First-principles data

* (110) Pb₅Se₄Te surface in I4/mmm, 12.4 Å film: PET-OMat-S (machine-learned potential) γ_surf 0.1 J/m^2
* Sr₂Au₇Ga in P4̄m2: DFT-r2SCAN volume-normalised absorption cross-section of a small spherical particle in water over 400–700 nm 30 μm²/μm³, volume-normalised absorption cross-section of a small spherical particle in water over 700–1350 nm 5.0 μm²/μm³
* CaRu(PO₄)₂ in C2/m: DFT-r2SCAN elastic shear modulus 52.6 GPa, Young's modulus E 131 GPa, Poisson's ratio ν 0.24, crystallographic density Dx 3.77 g cm⁻³, hydrostatic bulk modulus 73.4 GPa, Ranganathan–Ostoja-Starzewski anisotropy index 1.1
* YCuSe₂ in C2/m, Mg dopant on an Y site (MgY), in the growth that favours it most: r²SCAN with HSE06 band edges defect formation energy at the valence band maximum (q = 0) 1.14 eV, defect formation energy at the valence band maximum (q = -1) 1.18 eV
* LaY₃O₆ in Ia3̄: DFT-r2SCAN heat capacity per unit mass at room temperature 0.415 J g⁻¹ K⁻¹
* Y₂Rh₃CuGa₄ in P4̄m2: DFT-r2SCAN number of 4s electrons per gallium atom in filled states 1.1, normalized first moment of the occupied Ga 4s projected density of states about EF -7.03 eV, number of 4p electrons per gallium atom in filled states 2.2, normalized first moment of the occupied Ga 4p projected density of states about EF -3.22 eV
* Pd₃Pt₂Cu₄ in C2/m: DFT-r2SCAN N(EF) 0.61 per eV per atom
* RbLi₂CeBr₆ in R3̄: r²SCAN+U magnetic moment 0.1 Bohr magnetons per atom
* LaPt in Cmcm: vdW-DF-cx E_f -1.1 eV/atom; vs experimental value: formation enthalpy = -199 kJ/mol (298 K, high temperature calorimetry)
* β-Si₃N₄, vacancy-O pair (V_Si–Oᵢ): DFT-r2SCAN (remark: v_Si–O_i(-4) may not be converged; v_Si–O_i can rearrange into a lower defect; v_Si can rearrange into a lower defect; the host may rearrange around O_i(-2)) pairing energy (V_Si⁻² + Oᵢ⁻² ⇌ (V_Si–Oᵢ)⁻⁴, positive = bound) 0.06 eV
* NiAuPb₂ in P3̄m1, -3.6% biaxial strain in the (10-10) plane: DFT (LDA) (remark: doubtful) strain energy per atom 23.61 meV per atom
* Y₄Pd₁₅Sb in P4/mmm: DFT-r2SCAN calculated band gap with SOC 0.00 eV
* Mn(PO₄)(OH) in P1̄: r²SCAN+U shifted to the HSE06 gap 589 nm refractive index along an indicatrix axis inclined at 29° to b 2.15, refractive index at 589 nm in a direction 20° from the a axis 2.22, principal refractive index at 589 nm (axis inclined 39° to c) 2.26
* beta-LiUO₂(AsO₄): DFT-r2SCAN elastic constant C11 68.8 GPa, elastic constant C12 27.4 GPa, elastic constant C13 48.3 GPa, elastic constant C22 63.9 GPa, elastic constant C23 53.8 GPa, elastic constant C33 115 GPa
* CaMg₂Bi₂ in P3̄m1: DFT-r2SCAN K0 39 GPa; vs experimental value: bulk modulus = 37 GPa (synchrotron XRD in a diamond anvil cell)
* Ag₄Mn₃Te₈ in R3̄m: r²SCAN+rVV10 average volume per atom 27 Å³/atom
* CsRbMg₂Bi₂ in P4mm: DFT-r2SCAN length of lattice vector a 5.006 Å, c-axis length 8.997 Å, crystallographic density Dx 5.046 g cm⁻³, mean nearest-neighbour (NN) spacing 3.282 Å
* LaAuCdGe₂ in I4̄m2: MACE-MPA-0 (machine-learned potential) lowest ω_opt(Γ) (< 0 if imaginary) 32.71 cm^-1
* MgTiNi in P4/nmm: DFT-r2SCAN E_f -0.2 eV/atom
* Hf₃Ti₃CoTe₂ in P6̄2m: DFT-r2SCAN electric field gradient Vzz at Hf -18.5 ×10²¹ V/m², ηQ(Hf) 0.84, Hf quadrupolar coupling constant CQ (absolute value) 1504 MHz, highest ν_NQR(Hf) 298 MHz, electric field gradient Vzz at Ti -2.39 ×10²¹ V/m², ηQ(Ti) 0.58
* Ag2HgSnTe3S in Cm, interstitial H: DFT-HSE06 (0/+1) defect level above the top of the valence band 0.55 eV, (0/+1) defect level below the bottom of the conduction band 0.00 eV
* Ba₅Bi₃Cl in I4/mcm: r²SCAN+rVV10 number of 5p electrons per barium atom in filled states 6.0, centroid of the occupied Ba 5p PDOS (E_VBM = 0) -14.24 eV, number of 6s electrons per bismuth atom in filled states 1.9, centroid of the occupied Bi 6s PDOS (E_VBM = 0) -9.92 eV, number of 6p electrons per bismuth atom in filled states 4.9, centroid of the occupied Bi 6p PDOS (E_VBM = 0) -1.45 eV
* weberite-type Nd₃NbO₇ in Pnma: DFT-r2SCAN ⟨q_Bader⟩(Nd) 2.21 e, ⟨q_Bader⟩(Nb) 2.86 e, ⟨q_Bader⟩(O) -1.36 e
* ZrTa₂N₄ in Cmcm: DFT-r2SCAN crystallographic density Dx 10.80 g cm⁻³, energy above the convex hull of competing phases 34 meV per atom, cohesion energy 7.24 eV/atom, DOS at EF 0.43 per eV per atom
* GaPO₂S₂ in C2: DFT-r2SCAN elastic constant C44 26.3 GPa, elastic constant C55 23.4 GPa, elastic constant C66 33.1 GPa, elastic constant C15 -4.0 GPa, elastic constant C25 -0.6 GPa, elastic constant C35 -6.8 GPa
* CsAg₂LaCl₆ in C2/c: r²SCAN+rVV10 average volume per atom 32 Å³/atom
* In₂Al₆As₇P in P3m1: DFT (LDA) average electron effective mass 0.08 mₑ
* NaBiCu₂F₈ in I422: DFT-r2SCAN Cu-projected spin moment magnitude from a calculation with spin-orbit coupling 0.76 Bohr magnetons
* La₃Ni₂TaO₉ in P2₁/c: r²SCAN+U average volume per atom 13 Å³/atom
* C₁₄H₁₈BrClN₂ in P1̄: r²SCAN + SOC valence-band spin splitting 0.00 meV, valence-band linear Rashba/Dresselhaus spin-splitting coefficient 0.00 eV Å, energy separation of the spin-split conduction bands 0.00 meV, spin-splitting parameter α of the conduction band 0.00 eV Å
* TlPt₂Se₃ in P3̄m1, Se vacancy (VSe): r²SCAN with HSE06 band edges (remark: further charges may be stable) ZPL position for hole capture by a center of charge -1 0.71 eV, Franck–Condon shift for hole capture at charge -1 0.19 eV, average phonon energy ⟨ħω⟩ for hole trapping at a defect of charge -1 13 meV, lower bound on the Huang–Rhys factor S for hole capture in charge state -1 14.4, classical hole capture barrier (q = -1) 0.37 eV, luminescence peak if a centre of charge -1 captures a hole radiatively 0.53 eV
* HgMg₃S₂Te₂ in P3m1: DFT-r2SCAN crystallographic density Dx 4.341 g cm⁻³, mean nearest-neighbour (NN) spacing 2.575 Å, length of lattice vector a 4.312 Å, c-axis length 14.09 Å, average Mg-site bond length (4 nearest neighbors) 2.629 Å